Calculated properties

* Mg3AgAu12 (space group P4/mmm): r²SCAN energy above hull 12 meV/atom, cohesive energy 3.38 eV/atom, states at Fermi level 0.28 per eV per atom, unenhanced Sommerfeld coefficient 10.6 mJ/(mol K²), density 15.24 g/cm³, formation energy with spin-orbit coupling -0.318 eV/atom
* Ba7Zr(BO3)6 (space group R-3): r²SCAN isochoric heat capacity (50 K) 147 J/(mol K), isochoric heat capacity (100 K) 307 J/(mol K), isochoric heat capacity (200 K) 467 J/(mol K), isochoric heat capacity (298 K) 557 J/(mol K), isochoric heat capacity (600 K) 698 J/(mol K), isochoric heat capacity (1000 K) 755 J/(mol K)
* RbNaInI6 (space group P1): r²SCAN+rVV10 energy above hull 38 meV/atom, cohesive energy 2.45 eV/atom, states at Fermi level 0.06 per eV per atom, unenhanced Sommerfeld coefficient 1.17 mJ/(mol K²), density 4.54 g/cm³, formation energy with spin-orbit coupling -0.958 eV/atom
* BaNi2P2 (space group I4/mmm): PBEsol+DMFT electronic heat capacity coefficient γ 8.900 mJ/(mol K²)
* BaFe2PAs (space group Fmm2): PBEsol+DMFT electronic heat capacity coefficient γ 9.640 mJ/(mol K²)
* Bi2Sn2Te5 (space group P-3m1): r²SCAN+rVV10 isochoric heat capacity (50 K) 144.9 J/(mol K), isochoric heat capacity (100 K) 198.9 J/(mol K), isochoric heat capacity (200 K) 217.8 J/(mol K), isochoric heat capacity (298 K) 221.4 J/(mol K), isochoric heat capacity (600 K) 224.1 J/(mol K), isochoric heat capacity (1000 K) 224.1 J/(mol K)
* Pd6Ag2Ge (space group P-62m): r²SCAN energy above hull 64 meV/atom, cohesive energy 3.97 eV/atom, states at Fermi level 0.33 per eV per atom, unenhanced Sommerfeld coefficient 7.02 mJ/(mol K²), density 11.03 g/cm³
* lanthanum iodide (LaI3) (space group Cmcm): r²SCAN+rVV10 vibrational entropy (50 K) 42.0 J/(mol K), vibrational entropy (100 K) 94.8 J/(mol K), vibrational entropy (200 K) 158.8 J/(mol K), vibrational entropy (298 K) 197.6 J/(mol K), vibrational entropy (600 K) 266.8 J/(mol K), vibrational entropy (1000 K) 317.6 J/(mol K); vs measured: standard entropy 214.7 J/(mol K) (298 K)
* In3SnBi2 (space group C2/c): r²SCAN+rVV10 energy above hull 109 meV/atom, cohesive energy 2.67 eV/atom, states at Fermi level 0.47 per eV per atom, unenhanced Sommerfeld coefficient 6.66 mJ/(mol K²), density 8.40 g/cm³, formation energy with spin-orbit coupling 0.082 eV/atom
* Sc2TaAg (space group P4/mmm): r²SCAN energy above hull 114 meV/atom, cohesive energy 4.76 eV/atom, states at Fermi level 0.99 per eV per atom, unenhanced Sommerfeld coefficient 9.32 mJ/(mol K²), density 7.86 g/cm³, formation energy with spin-orbit coupling -0.041 eV/atom
* GdY3O6 (space group C2): r²SCAN vibrational entropy (50 K) 11 J/(mol K), vibrational entropy (100 K) 46 J/(mol K), vibrational entropy (200 K) 132 J/(mol K), vibrational entropy (298 K) 206 J/(mol K), vibrational entropy (600 K) 362 J/(mol K), vibrational entropy (1000 K) 485 J/(mol K)
* La4CuAg (space group P4/mmm): r²SCAN energy above hull 21 meV/atom, cohesive energy 3.87 eV/atom, states at Fermi level 0.98 per eV per atom, unenhanced Sommerfeld coefficient 13.92 mJ/(mol K²), density 6.65 g/cm³
* SrLa2As3 (space group P-3m1): r²SCAN+rVV10 energy above hull 103 meV/atom, cohesive energy 4.82 eV/atom, states at Fermi level 0.84 per eV per atom, unenhanced Sommerfeld coefficient 11.94 mJ/(mol K²), density 5.43 g/cm³
* MgPt2Al (space group Fm-3m): r²SCAN energy above hull 54 meV/atom, cohesive energy 5.14 eV/atom, states at Fermi level 0.37 per eV per atom, unenhanced Sommerfeld coefficient 3.48 mJ/(mol K²), density 12.37 g/cm³, formation energy with spin-orbit coupling -0.934 eV/atom
* Ni4N (space group Pm-3m): PBEsol+DMFT electronic heat capacity coefficient γ 27.885 mJ/(mol K²)
* pyrochlore lanthanum hafnate (La2Hf2O7) (space group Fd-3m): r²SCAN+rVV10, quasi-harmonic to first order, at constant pressure, with the electrons' part, if any heat capacity at constant pressure at 300 K by r2SCAN 226 J/(mol K); vs measured: heat capacity 229.4 J/(mol K) (298.15 K, adiabatic calorimetry)
* Zr3Pd7 (space group C2/m): r²SCAN energy above hull 60 meV/atom, cohesive energy 5.33 eV/atom, states at Fermi level 0.51 per eV per atom, unenhanced Sommerfeld coefficient 12.1 mJ/(mol K²), density 10.22 g/cm³
* La5Al4Br4 (space group I4/mcm): r²SCAN+rVV10 energy above hull 0.0 meV/atom, cohesive energy 4.51 eV/atom, states at Fermi level 0.48 per eV per atom, unenhanced Sommerfeld coefficient 14.7 mJ/(mol K²), density 5.39 g/cm³
* NbNi7 (space group P-6m2): PBEsol+DMFT electronic heat capacity coefficient γ 26.008 mJ/(mol K²)
* Y8PtAs3Se4 (space group R-3m): r²SCAN energy above hull 31 meV/atom, cohesive energy 5.47 eV/atom, states at Fermi level 0.51 per eV per atom, unenhanced Sommerfeld coefficient 19.4 mJ/(mol K²), density 6.14 g/cm³, formation energy with spin-orbit coupling -1.885 eV/atom
* La4RhSi3 (space group Pmm2): r²SCAN energy above hull 69 meV/atom, cohesive energy 5.18 eV/atom, states at Fermi level 0.75 per eV per atom, unenhanced Sommerfeld coefficient 14.08 mJ/(mol K²), density 6.04 g/cm³
* Na2ZnSn3 (space group Cm): r²SCAN energy above hull 25 meV/atom, cohesive energy 2.41 eV/atom, states at Fermi level 0.20 per eV per atom, unenhanced Sommerfeld coefficient 2.82 mJ/(mol K²), density 4.95 g/cm³, formation energy with spin-orbit coupling -0.178 eV/atom
* Ti6Co5Ir (space group Immm): PBEsol+DMFT electronic heat capacity coefficient γ 55.74 mJ/(mol K²)
* ordered Hf0.5Ti0.5O2 (space group P-1): r²SCAN isochoric heat capacity (50 K) 6.9 J/(mol K), isochoric heat capacity (100 K) 20.4 J/(mol K), isochoric heat capacity (200 K) 42.6 J/(mol K), isochoric heat capacity (298 K) 55.2 J/(mol K), isochoric heat capacity (600 K) 68.7 J/(mol K), isochoric heat capacity (1000 K) 72.6 J/(mol K)
* KNa2BN2 (space group I4/mmm): r²SCAN vibrational entropy (50 K) 12.6 J/(mol K), vibrational entropy (100 K) 43.8 J/(mol K), vibrational entropy (200 K) 102.6 J/(mol K), vibrational entropy (298 K) 146.4 J/(mol K), vibrational entropy (600 K) 235.2 J/(mol K), vibrational entropy (1000 K) 306.6 J/(mol K)
* Pd12Cu3In (space group P4/mmm): r²SCAN energy above hull 18 meV/atom, cohesive energy 4.11 eV/atom, states at Fermi level 0.99 per eV per atom, unenhanced Sommerfeld coefficient 37.4 mJ/(mol K²), density 11.26 g/cm³
* Eu5Sn3H (space group I4/mcm): r²SCAN energy above hull 0.0 meV/atom, cohesive energy 3.34 eV/atom, states at Fermi level 1.14 per eV per atom, unenhanced Sommerfeld coefficient 24.21 mJ/(mol K²), density 6.90 g/cm³, formation energy with spin-orbit coupling -0.793 eV/atom
* Y2MgIr2 (space group C2/c): r²SCAN energy above hull 28 meV/atom, cohesive energy 5.61 eV/atom, states at Fermi level 0.36 per eV per atom, unenhanced Sommerfeld coefficient 4.25 mJ/(mol K²), density 9.17 g/cm³, formation energy with spin-orbit coupling -0.759 eV/atom
* Li5Ba3Cu2 (space group P4/mbm): r²SCAN, harmonic, at constant volume harmonic heat capacity at 298 K by r2SCAN 234 J/(mol K)
* MgBi2 (space group C2/m): r²SCAN+rVV10 energy above hull 125 meV/atom, cohesive energy 2.35 eV/atom, states at Fermi level 0.40 per eV per atom, unenhanced Sommerfeld coefficient 2.85 mJ/(mol K²), density 8.55 g/cm³, formation energy with spin-orbit coupling -0.033 eV/atom
* La3ZnGa (space group Cmcm): r²SCAN energy above hull 40 meV/atom, cohesive energy 3.61 eV/atom, states at Fermi level 0.69 per eV per atom, unenhanced Sommerfeld coefficient 8.15 mJ/(mol K²), density 6.34 g/cm³
* YSc5In6 (space group Immm): r²SCAN energy above hull 11 meV/atom, cohesive energy 3.78 eV/atom, states at Fermi level 0.56 per eV per atom, unenhanced Sommerfeld coefficient 15.7 mJ/(mol K²), density 6.03 g/cm³